{"compound": "Y-Ni-Ga compound Y3Ni2Ga7", "space_group": "Cmmm", "method": "DFT (r2SCAN)", "calculated band gap [eV]": 0.0}
{"compound": "NiPtF6 (nickel platinum fluoride)", "space_group": "R-3", "method": "PBEsol+SOC", "calculated band gap [eV]": 0.9}
{"compound": "PdSnS4 (palladium tin sulfide)", "space_group": "P2/m", "method": "hybrid DFT (HSE06)", "calculated band gap [eV]": 0.9}
{"compound": "ordered MgTe0.5Se0.5", "space_group": "P4/mmm", "system": "(1+1) SL", "method": "SOGGA11-X", "calculated band gap [eV]": 3.0}
{"compound": "Sr2CuFeO3S", "space_group": "P4/nmm", "method": "hybrid DFT (HSE06)", "calculated band gap [eV]": 2.5}
{"compound": "HfGe2 (hafnium germanide)", "space_group": "P6222", "system": "(0001) face, 11.6-Å-thick slab", "method": "hybrid DFT (HSE06)", "calculated band gap [eV]": 0.0, "observed": "bulk HfGe2 (Cmcm): band gap = 0 eV (a metal, no gap)"}
{"compound": "LiGaGe2N4", "space_group": "I-42m", "method": "hybrid DFT (HSE06)", "calculated band gap [eV]": 3.5}
{"compound": "cotunnite HfO2", "method": "DSH", "calculated band gap [eV]": 5.5, "observed": "HfO2 (monoclinic, P21/c): band gap = 5.7 eV"}
{"compound": "pyrite-type SnN2", "method": "hybrid DFT (HSE06)", "calculated band gap [eV]": 2.4}
{"compound": "Rb6Sn3Cl14 (rubidium tin chloride)", "space_group": "P3", "method": "r2SCAN+rVV10", "calculated band gap [eV]": 1.8}
{"compound": "BiAuF8 (bismuth gold fluoride)", "space_group": "P21/m", "method": "hybrid DFT (HSE06)", "calculated band gap [eV]": 2.7}
{"compound": "Cs2SrF4 (cesium strontium fluoride)", "space_group": "I4/mmm", "system": "pressurized to 1 GPa", "method": "DSH", "calculated band gap [eV]": 11.4}
{"compound": "Rb2KCrH6 (rubidium potassium chromium hydride)", "space_group": "Fm-3m", "method": "hybrid DFT (HSE06)", "calculated band gap [eV]": 5.1}
{"compound": "KZrPO5", "space_group": "C2/c", "system": "on the lattice of AgZrPO5", "method": "hybrid DFT (HSE06)", "calculated band gap [eV]": 5.7}
{"compound": "Sr2CN2F2", "space_group": "P-3m1", "system": "uniaxial strain ∥ [1-100]: +0.5%", "method": "HISS", "calculated band gap [eV]": 5.6}
{"compound": "rock-salt SrO", "system": "r2SCAN-optimized structure", "method": "r2SCANh", "calculated band gap [eV]": 4.6, "observed": "band gap = 5.8 eV"}
{"compound": "Sn2Pb5Si (tin lead silicide)", "space_group": "R3m", "method": "hybrid DFT (HSE06)", "calculated band gap [eV]": 0.0}
{"compound": "EuLu2O4 (europium lutetium oxide)", "space_group": "Pnma", "method": "hybrid DFT (HSE06)", "calculated band gap [eV]": 2.1}
{"compound": "InGa2AlSb4 (indium gallium aluminum antimonide)", "space_group": "I-4", "method": "hybrid DFT (HSE06)", "calculated band gap [eV]": 1.0}
{"compound": "TiNbMoCu", "space_group": "F-43m", "method": "HSEsol", "calculated band gap [eV]": 0.0}
{"compound": "Rb2CaMgBr6", "space_group": "Fm-3m", "method": "hybrid DFT (HSE06)", "calculated band gap [eV]": 5.3}
{"compound": "V4N (vanadium nitride)", "space_group": "Pm-3m", "system": "+1% equibiaxial strain in (110), other strain components zero", "method": "hybrid DFT (HSE06)", "calculated band gap [eV]": 0.0}
{"compound": "PbTi3O7 (lead titanium oxide)", "space_group": "P21/m", "method": "hybrid DFT (HSE06)", "calculated band gap [eV]": 3.3}
{"compound": "Co-Ru-Ir compound Co2Ru2Ir5", "space_group": "P-1", "method": "DFT (r2SCAN)", "calculated band gap [eV]": 0.0}
{"compound": "MgHgGe2P4", "space_group": "I-4", "system": "uniaxial strain ∥ [001]: -1.2%", "method": "DFT (r2SCAN)", "calculated band gap [eV]": 1.3}
{"compound": "Na2O2·8H2O", "space_group": "C2/c", "method": "hybrid DFT (HSE06)", "calculated band gap [eV]": 5.6}
{"compound": "NaNO2", "space_group": "Imm2", "method": "hybrid DFT (HSE06)", "calculated band gap [eV]": 4.5, "observed": "optical gap = 3.14 eV (293.15 K, optical absorption edge)"}
{"compound": "KCuBi2O2Se2", "space_group": "P-4m2", "method": "DFT (r2SCAN)", "calculated band gap [eV]": 0.9}
{"compound": "KAl3SnP4 (potassium aluminum tin phosphide)", "space_group": "P3m1", "method": "hybrid DFT (HSE06)", "calculated band gap [eV]": 0.4}
{"compound": "BaAg2RuF8", "space_group": "P2/m", "method": "hybrid DFT (HSE06)", "calculated band gap [eV]": 2.5}
{"compound": "Ca3Y3Ni4", "space_group": "Amm2", "method": "DFT (r2SCAN)", "calculated band gap [eV]": 0.0}
{"compound": "CuP3 (copper phosphide)", "space_group": "Im-3", "method": "DFT (r2SCAN)", "calculated band gap [eV]": 0.0}